First-principles data

Experimentally, CsIO3 (R3m) has a = 6.605, c = 8.087 Å (296 K, diffraction). When CsIO3 in R3m is calculated with BLYP, the cell parameter a is 6.865 angstrom and the cell length c is 8.820 angstrom.
We ran DFT-r2SCAN on MAB phase Mo2AlB2 in Cmmm and found that its R(450 nm) is 55 %, its R(550 nm) is 44 %, its R(633 nm) is 42 % and its R(650 nm) is 43 %.
We ran r2SCAN+rVV10 on Y2ZrSe5 in Cmcm and found that its m*_h,∥c is 0.23 m_0, its effective hole mass parallel to b is 1.1 m_0 and its effective hole mass parallel to a is 3.7 m_0.
We ran r2SCAN+rVV10 with HSE06 band edges on the AlInAs2(001) [P-4m2] [zincblende (100)]/LaOS(201) [Cmce] heterojunction and found that its hole barrier from AlInAs2 into LaOS is 0.60 eV and its electron barrier from LaOS into AlInAs2 is -0.52 eV.
When La4Pt in I4/m is calculated with DFT-r2SCAN, the R(450 nm) is 59 %, the R(550 nm) is 64 %, the R(633 nm) is 65 % and the R(650 nm) is 65 %.
When Ti4MoFe3 in P4/mmm is calculated with DFT-r2SCAN, the interband ε_2 at 0.5 eV is 32, the interband ε_2 at 0.75 eV is 32, the interband ε_2 at 1 eV is 36, the interband ε_2 at 1.25 eV is 30, the interband ε_2 at 1.5 eV is 29 and the interband ε_2 at 2 eV is 38.
We ran DFT-PBEsol on BiSb7P6Se2 in Cm and found that its V/N is 23.5 Å³/atom.
Experiment gives LaFeO3 (Pnma) a formation enthalpy of -1351 kJ/mol (compiled experimental thermochemistry). We ran DFT-r2SCAN on cubic LaFeO3 in Pm-3m and found that its E_form is -2.67 eV/atom.
When Gd3OsAl3Ge2 in P-62m is calculated with DFT-r2SCAN, the reflectance dip wavelength is 560 nm and the dip reflectivity R_dip is 45 %.
When Lu4CS2 in Cmmm is calculated with SevenNet-l3i5 (machine-learned potential), the V/N is 21.4 Å³/atom.
We ran r2SCAN+U+rVV10 on Mn4H17P9O23 in P1 and found that its layer exfoliation energy is 7.0 meV/Å^2.
When Mg_Ge in zinc-blende GeSi is calculated with r2SCAN with HSE06 band edges, the zero-phonon line for electron capture in charge state 0 is 0.71 eV, the lattice relaxation energy for electron capture by the 0 charge state is 0.09 eV, the average phonon energy for electron capture in charge state 0 is 37 meV, the Huang–Rhys factor S (lower bound, electron capture, q = 0) is 2.5, the classical energy barrier to non-radiative electron capture by the defect in charge state 0 is 0.99 eV and the free-to-bound emission peak (radiative electron capture, initial q = 0) is 0.61 eV.
We ran r2SCAN shifted to the HSE06 gap on Ti2O(PO4)2 in C2/m and found that its E_onset (direct absorption, α = 1/μm) is 4.49 eV, its computed excess of the optical onset over the energy gap is 0.21 eV, its E_onset (direct absorption, α = 10/μm) is 4.68 eV, its absorption coefficient at 589 nm from direct transitions is 0.00 per μm and its photovoltaic efficiency limit of a 0.5 μm film from direct optical transitions is 0.0 %.
We ran DFT-r2SCAN on Rh2ZnAl in Fm-3m and found that its interband ε_2 at 3 eV is 11 and its interband ε_2 at 5 eV is 3.7.
We ran SevenNet-0 (machine-learned potential) on Ba4CoCuSi6 in Fmm2 and found that its lowest q = 0 optical phonon frequency ν_opt (minus sign if imaginary) is 31.29 1/cm.
When TlPdI2Br6 in P1 is calculated with r2SCAN+rVV10, the magnetization M is 0.00 μB per atom.